Simulation summary

Within r2SCAN, tetragonal Al1 Ru2 Ta1 in P4/mmm, #123 is found to have a reflectance (450 nm) of 55 %, a reflectance (550 nm) of 51 %, a reflectance (633 nm) of 48 % and a reflectance (650 nm) of 48 %.
Within PET-OMat-S (machine-learned potential), Y3Sc3P2As3Sb in Cm is found to have a formation energy of -1.38 eV/atom.
Within r²SCAN+rVV10, monoclinic Al1 I1 Te1 in C2/m, #12 is found to have an electron effective mass of 0.36 m_e.
triclinic C$_{20}$H$_{18}$N$_4$NiO$_6$ in P-1, #2 was studied in r²SCAN+rVV10, where its bulk over shear modulus equals 2.10, its longitudinal sound speed equals 4.72 km/s, its transverse sound speed equals 2.55 km/s, its mean sound speed equals 2.84 km/s, its Debye temperature equals 409 K and its minimum lattice thermal conductivity equals 1.3 W/(m K).
orthorhombic C4 Fe1 Sc3 in Immm, #71 was studied in r2SCAN, where its volume equals 11.2 Å³/atom. When it is measured, the volume is 11.16 Å³/atom (293 K, diffraction).
O vacancy in AgHfO(AsO4) in C2/c (site 4e at 0 0.07 0.25, in equilibrium with the phases into which the crystal would decompose) was studied in r²SCAN with HSE06 band edges (remark: further charges may be stable; The perfect crystal gains by a distortion that a defect or a carrier set off in another calculation, so it is probably unstable at 0 K, and these numbers are for the undistorted form), where its formation energy with Fermi level at valence band top (charge +2) equals -0.88 eV, its formation energy with Fermi level at valence band top (charge +1) equals 1.68 eV and its formation energy with Fermi level at valence band top (charge 0) equals 4.35 eV.
Within r²SCAN with spin–orbit coupling, Cu2InAlSe3S in P1 is found to have a valence split off energy of 0.070 eV, a valence spin splitting of 0.00 meV, a valence spin splitting coefficient α of 0.20 eV Å, a conduction spin splitting of 0.00 meV and a conduction spin splitting coefficient α of 0.17 eV Å.
tetragonal Ba1 Fe1 Nd2 S5 in I4/mcm, #140 was studied in r2SCAN, where its bulk over shear modulus equals 1.76, its longitudinal sound speed equals 4.81 km/s, its transverse sound speed equals 2.73 km/s, its mean sound speed equals 3.04 km/s, its Debye temperature equals 317 K and its minimum lattice thermal conductivity equals 0.70 W/(m K).
monoclinic ordered Sr$_{0.5}$Ca$_{0.5}$O$_2$ in C2, #5 was studied in PET-OMat-S (machine-learned potential), where its lowest optical phonon at the zone centre (negative if imaginary) equals 124.8 cm⁻¹, its mean lattice thermal conductivity at 300 K equals 4.863 W/(m K) and its mean lattice thermal conductivity at 300 K with a single isotope of each element equals 4.882 W/(m K).
rhombohedral Ca1 O1 Sc2 in R-3m, #166 was studied in r2SCAN, where its density equals 3.01 g/cm³, its energy above competing phases equals 223 meV/atom, its cohesive energy equals 4.64 eV/atom and its states at Fermi level equals 0.36 per eV per atom.
Within HSE06, rhombohedral Ba1 Br1 Te1 Tl1 in R-3m, #166 is found to have a calculated least direct gap of 2.38 eV, a calculated band gap with spin-orbit coupling of 1.98 eV and a calculated least direct gap with spin-orbit coupling of 2.01 eV.
Within r2SCAN, monoclinic Fe1 Gd1 O6 Pb1 Ti1 in Pc, #7 is found to have a magnetic moment of 0.00 μB/atom.
Within r2SCAN, orthorhombic Al1 Ca1 Zn1 in Imm2, #44 is found to have an elastic constant (C44) of 35.7 GPa, an elastic constant (C55) of 55.7 GPa and an elastic constant (C66) of 33.4 GPa.
hexagonal Al1 S1 in P6$_3$/mmc, #194 was studied in sX-LDA, where its lowest optical phonon at the zone centre (negative if imaginary) equals 23.50 cm⁻¹.
Within r2SCAN, orthorhombic Hf3 Ti2 Zn3 in Immm, #71 is found to have a resistivity times mean free path along worst axis of 76.7 ×10⁻¹⁶ Ω m² and a spin polarisation of current of 10 %.
W2SeS3 in Pm was studied in r²SCAN+rVV10 (remark: without LO-TO splitting), where its highest zone-center phonon equals 429 cm-1.